{"compound": "orthorhombic MnFe₃Pt₃Ni", "space_group": "Pmm2, orthorhombic", "method": "SevenNet-0 (machine-learned potential)", "mean atomic volume [Å3/atom]": 13.4}
{"compound": "rhombohedral ZrTiSn₂O₆", "space_group": "R3, rhombohedral", "method": "DFT-HSE06", "mean atomic volume [Å3/atom]": 18.4}
{"compound": "VZn2Al", "space_group": "P4/mmm", "method": "DFT-r2SCAN", "mean atomic volume [Å3/atom]": 13.7}
{"compound": "hexagonal In₄Nb₃O₆", "space_group": "P6̄m2, hexagonal", "method": "r²SCAN+rVV10", "mean atomic volume [Å3/atom]": 14.3}
{"compound": "monoclinic Pd₃SnSb", "space_group": "Cm, monoclinic", "method": "DFT-r2SCAN", "mean atomic volume [Å3/atom]": 19.1}
{"compound": "hexagonal lead hafnate (PbHfO₃)", "space_group": "P6₃/mmc, hexagonal", "method": "SevenNet-0 (machine-learned potential)", "mean atomic volume [Å3/atom]": 15.0, "experiment": "PbHfO3 (Pbam): volume = 14.10 Å³/atom (100 K, diffraction)"}
{"compound": "Cr3Si-type Mo₃Pt", "method": "DFT (LDA)", "mean atomic volume [Å3/atom]": 15.0, "experiment": "volume = 15.50 Å³/atom (diffraction)"}
{"compound": "orthorhombic SiSn", "space_group": "Imm2, orthorhombic", "method": "DFT-PBEsol", "mean atomic volume [Å3/atom]": 28.3}
{"compound": "MnNbMoO6", "space_group": "P42nm", "method": "r²SCAN+U", "mean atomic volume [Å3/atom]": 11.6}
{"compound": "cubic W₃Ga", "space_group": "Pm3̄n, cubic", "method": "DFT-r2SCAN", "mean atomic volume [Å3/atom]": 15.4}
{"compound": "orthorhombic KNaMnS₃", "space_group": "Cmcm, orthorhombic", "method": "r²SCAN+rVV10", "mean atomic volume [Å3/atom]": 24.1}
{"compound": "monoclinic La₃AlSn₃", "space_group": "C2/m, monoclinic", "method": "r²SCAN+rVV10", "mean atomic volume [Å3/atom]": 29.2}